DFT results

Compound, Symmetry, System, Functional, Remark, Result, experiment
Ga2PbBr6, R3, -, GLLB-SC, -, hole mass (harmonic mean over directions) 1.398 m_e, -
TlHCl2, R-3m, -, DFT (r2SCAN), -, hole mass (harmonic mean over directions) 2.699 m_e, -
Mg2SiGeAs4, I-4, -, r2SCAN+rVV10, -, hole mass (harmonic mean over directions) 0.248 m_e, -
Ba2TlSbO6, I4/m, -, DFT (PBEsol), -, hole mass (harmonic mean over directions) 1.405 m_e, -
CaAcGaO4, I4mm, -, TASK, doubtful, hole mass (harmonic mean over directions) 3.526 m_e, -
BaZnOSe, Cmcm, -, DFT (r2SCAN), -, hole mass (harmonic mean over directions) 0.617 m_e, -
AgF2H, R-3m, +2% (0001) biaxial strain, rSCAN, doubtful, hole mass (harmonic mean over directions) 5.054 m_e, -
SrPb2Br5Cl, Cm, -, DFT (r2SCAN), doubtful, hole mass (harmonic mean over directions) 2.608 m_e, -
C4OS5, Pc, at 8 GPa, r2SCAN+D3(BJ), -, hole mass (harmonic mean over directions) 1.231 m_e, -
MgAu2SiS4, I-42m, -, N12, -, hole mass (harmonic mean over directions) 0.482 m_e, -
AgAuGa2S4, I-4, "superlattice, 1/1 stacking", DFT (r2SCAN), -, hole mass (harmonic mean over directions) 0.407 m_e, -
Ca4SnO5, I4, -, DFT (PBEsol), doubtful, hole mass (harmonic mean over directions) 0.829 m_e, -
2H-WSe2, P63/mmc, +1.12% shear strain between [1-100] and [11-20], r2SCAN+rVV10, -, hole mass (harmonic mean over directions) 0.828 m_e; median energy of the optical transitions 4.358 eV; energy relative to the unstrained cell 0.644 meV/atom; shear stress 0.890 GPa, "WSe2 (2H (Bernal-stacked) bilayer, P63/mmc): hole mass = 0.38 m_e (few layers, 2 layers, scanning SET compressibility)"
In3GaTeSeS2, Cm, -, PBEsol+D3(BJ), -, hole mass (harmonic mean over directions) 0.161 m_e; energy of mixing from Ga4TeSeS2 and In4TeSeS2 in the Cm structure -0.650 meV/atom, -
In2AlGaSe4, P1, -, DFT (PBEsol), -, hole mass (harmonic mean over directions) 0.302 m_e, -
Ni2TiO4, Fd-3m, -, DFT (r2SCAN), -, hole mass (harmonic mean over directions) 1.606 m_e; largest spin moment on one atom 1.638 μB, -